Calculations on WHfO5 (space group Pmm2) ((001) in-plane biaxial strain of -1%) with r²SCAN yield an energy relative to the unstrained structure of 4.579 meV per atom and a mean in-plane stress σ_∥ (positive = tensile) of -4.923 GPa.
With rVV10, we obtain for wurtzite GaP (space group P6_3mc) a calculated E_g of 1.19 eV. In experiments on GaP (P63mc), the band gap is 2.19 eV (nanostructure, film, 10 K, photoluminescence excitation).
With r2SCAN+rVV10, we obtain for Fe3Mg4O7 (space group R3) a density of 4.76 g/cm^3, a signed distance to the hull of all other phases (positive above) of 75 meV per atom and a cohesive energy per atom of 5.28 eV atom⁻¹.
Calculations on the (110) surface of β-Cu2P2O7 (space group C2/m) (10.4 Å film) with PBE yield a surface energy per unit area of 0.31 J/m^2.
With an independent-particle absorption spectrum (r2SCAN+rVV10, shifted to HSE06's gap), we obtain for Rb3SeS2 (space group P-62m) an IPA optical dielectric constant of 3.32, a long-wavelength birefringence in the independent-particle approximation of 0.259, a long-wavelength refractive index (IPA) of 1.82 and a calculated absorption onset offset E_onset − E_g of 1.44 eV.
With HSE06, we obtain for PbRb2O3 (space group Cmc2_1) a calculated minimum vertical gap between the valence and conduction bands of 2.82 eV.
With rev-vdW-DF2, we obtain for CuSb4AlTe8 (space group C2/m) (-1% strain applied along the [010] axis) an average volume per atom of 29.5 Å^3/atom.
Calculations on antifluorite Li2S (space group Fm-3m) (at 3 GPa) with PBEsol yield a lowest optical phonon frequency at Γ (imaginary shown as negative) of 373.7 cm^-1, a κ_l,avg (300 K) of 19.98 W/m·K and an average κ_L at room temperature (isotopically pure) of 21.02 W/m·K.
With r2SCAN+U, we obtain for V2O3 (space group C2/c) a density of 4.91 g/cm^3 and a signed distance to the hull of all other phases (positive above) of -47 meV per atom. Experimentally, V2O3 (karelianite, R-3c) has a density of 5.0216 g/cm³ (X-ray density).
Calculations on the Co_Ti defect in NbTiSr2O6 (space group P4/mmm) (1 of 4 replaced) with LDA yield a lattice constant a of 5.530 Å, a c of 3.941 Å, an average distance from the dopant site to its 6 nearest neighbors of 2.000 Å and a relative change in volume per atom of -0.138 %.
With r²SCAN, we obtain for BaMgSnS4 (space group I-4) a highest hole effective mass in any crystal direction of 2.49 m_e, an energy separation to the next band at the valence band maximum of 0.28 eV, a minimum same-k energy spacing from the lowest conduction band to the next near the conduction band minimum of 1.12 eV and a minimum splitting between the top two valence bands near the VBM of 0.19 eV.
With r2SCAN+rVV10, we obtain for Ag2CaBaRb4 (space group P3m1) a density of 2.53 g/cm^3, a signed distance to the hull of all other phases (positive above) of 75 meV per atom, a cohesive energy per atom of 1.82 eV atom⁻¹ and a density of states at the Fermi level of 0.66 per eV per atom.
With PBE, we obtain for the (10-11) Cu2Ba surface (space group P6/mmm) a surface energy per unit area of 0.50 J/m^2.
Calculations on Mg2SiGeO6 (space group R3) with PET-OMAD-S (machine-learned potential) yield a transverse wave speed c_T in a polycrystalline solid of 4.959 km/s and an elastic Debye temperature θ_D of 779.5 K.
With r²SCAN, we obtain for Be2Pd2Ni (space group I4/mmm) a density of 8.80 g/cm^3, a cohesive energy per atom of 4.55 eV atom⁻¹ and a density of states at the Fermi level of 0.32 per eV per atom.
Calculations on HgTeO3 (space group Aem2) with r²SCAN yield an electronic dielectric constant of 5.77.
Calculations on Al11Ga21In4N36 doped with mercury with HSE06 with charge correction, and PBE+U band edges corrected to HSE06 yield a photoluminescence energy of 2.14 eV.
Calculations on an ultrathin sheet of Bi4Sb2Se3Te6 (space group Cm) (1L nanosheet) with PBE+D3(BJ) yield an energy of cleavage of 0.43 J/m^2.
With HSE06, we obtain for MnCl3 (space group Cc) a calculated E_g of 1.68 eV.
With r²SCAN, we obtain for In2RhMg (space group Cmcm) a density of 7.39 g/cm^3, a cohesive energy per atom of 3.39 eV atom⁻¹ and a density of states at the Fermi level of 0.32 per eV per atom.
With Boltzmann equation in r2SCAN+rVV10, we obtain for 1T-SnSe2 (temperature: 300) an isotropic average of the lattice thermal conductivity tensor at room temperature (Boltzmann transport, r2SCAN meta-GGA) of 7.00 W/m·K, a worst-direction phonon thermal conductivity k_ph at room temperature (Boltzmann transport, r2SCAN) of 1.53 W/m·K, a maximum-to-minimum directional phonon thermal conductivity ratio at room temperature from vdW-corrected r²SCAN of 6.4, a mean fractional phonon linewidth ⟨Γ/ω⟩ at room temperature from vdW-corrected r²SCAN of 1.5 % and a fraction of the phonon thermal conductivity carried by interband tunneling at room temperature (r2SCAN BTE) of 1 %. Measurements on it find a thermal conductivity of 0.9 W/(m K) (single crystal, along c, 300 K, laser flash).
With HSE06, we obtain for cubic PbF2 an electronic dielectric constant of 3.02, a frequency of the lowest-lying optical mode of 88 cm^-1 and a highest phonon frequency of 324 cm^-1. Measurements on PbF2 (Fm-3m) find an electronic permittivity of 2.9 (fluorite, approximate value).
Calculations on BeF2 (space group P41212) with r2SCAN+rVV10 yield a static k value of 3.3.
With r2SCAN+rVV10, we obtain for Zn2PoO3Br2 (space group Pccn) a ΔE_f of -1.22 eV atom⁻¹.